Calculated properties

1. Sr₄Mg₃Ga [P4/mmm, #123]: r2SCAN meta-GGA bulk elastic modulus 23 GPa
2. ordered Na₀.₅Li₁.₅BeS₂ [Cm, #8], at 8 GPa: HSE06 hybrid DFT calculated minimum direct band gap 5.173 eV
3. RbSmP4O12 [C2/c]: r2SCAN meta-GGA electron effective mass m_n* (density of states) 0.52 m0, effective density of states at the conduction band edge at 300 K 9.3e+18 cm⁻³, ΔE to next CB 0.48 eV, hole effective mass m_h* 12 m0, valence band DOS mass 14 m0, hole effective density of states (Nv) at 300 K 1.3e+21 cm⁻³
4. YMgGa [P-62m, #189], conduction-band electrons: HSE06 + spin-orbit coupling maximum S²σ/τ at 300 K 3.3 ×10¹⁰ W/(m K² s), maximum S²σ/τ at 600 K 12 ×10¹⁰ W/(m K² s), maximum S²σ/τ at 900 K 20 ×10¹⁰ W/(m K² s)
5. Gd(SH)S [P21/m]: HSE06 hybrid DFT calculated E_g^dir 3.09 eV
6. F-43m GaAs(110) on F-43m ErNiSb(110): r²SCAN+rVV10 separation work 1.39 J m-2, smallest cross-interface atomic separation 2.36 angstrom, dipole-induced potential shift at the interface 0.91 eV
7. Sc₅AlN₆ [Cmmm, #65]: HSE06 hybrid DFT volume 11 Å^3/atom
8. Ba₄Bi₃CuO₁₂ [Im-3m, #229]: r2SCAN meta-GGA nearest-neighbour bond length d(Bi–O) 2.11 angstrom, nearest-neighbour bond length d(Cu–O) 2.14 angstrom, nearest-neighbour bond length d(Ba–O) 3.00 angstrom
9. La₂Cu₃Zn₆ [P-62m, #189]: r2SCAN meta-GGA resistivity × MFP, worst axis 21.1 ×10⁻¹⁶ Ω m²
10. U₄FeGa₁₂ [Im-3m, #229]: r2SCAN meta-GGA U root mean square displacement (1D RMSD) at 298 K 0.065 angstrom, Fe root mean square displacement (1D RMSD) at 298 K 0.081 angstrom, Ga root mean square displacement (1D RMSD) at 298 K 0.085 angstrom
11. SrIr₂Al₉ [P6/mmm, #191]: r2SCAN meta-GGA bare Drude plasma energy 3.36 eV, minimum unscreened plasma energy over polarizations 3.00 eV, first (lowest) plasmon energy 15.91 eV, total solar absorptance of an opaque surface 47 %, VLT (10 nm film) 12 %, hyperbolic bandwidth 0.15 eV
12. SrSc₄O₆(001) slab [Cmcm, #63], top layer SrO, then O: r2SCAN meta-GGA electron work function 2.8 eV
13. La₄Ga₂O₉(011) slab [P2₁/c, #14], top layer 2 O (out of 3 O), then O, O, 2 Ga, 2 La, O (out of 3 O) and O, from the bulk band edges: HSE06 hybrid DFT surface electron affinity χ 1.9 eV
14. C₈H₉NO₂S [P-1, #2]: r²SCAN+rVV10 volume 9 Å^3/atom; vs measured: volume = 9.81 Å³/atom (200 K, diffraction)
15. LaY2P3 [P-3m1]: r2SCAN meta-GGA plasma frequency 1.15 eV, rms Fermi velocity ⟨v_F²⟩^(1/2) 4.48 ×10⁵ m/s, ρ_0λ product 173 ×10⁻¹⁶ Ω m²
16. Ag₄CoF₇ [P-1, #2]: r²SCAN+U shifted to the HSE06 gap calculated absorption onset relative to the band gap 0.04 eV, absorption threshold for vertical transitions at α = 10 μm⁻¹ 1.73 eV, absorption coefficient at 589 nm from direct transitions 12 per μm, ideal solar cell efficiency for a 0.5 μm thick absorber with direct absorption only 28.2 %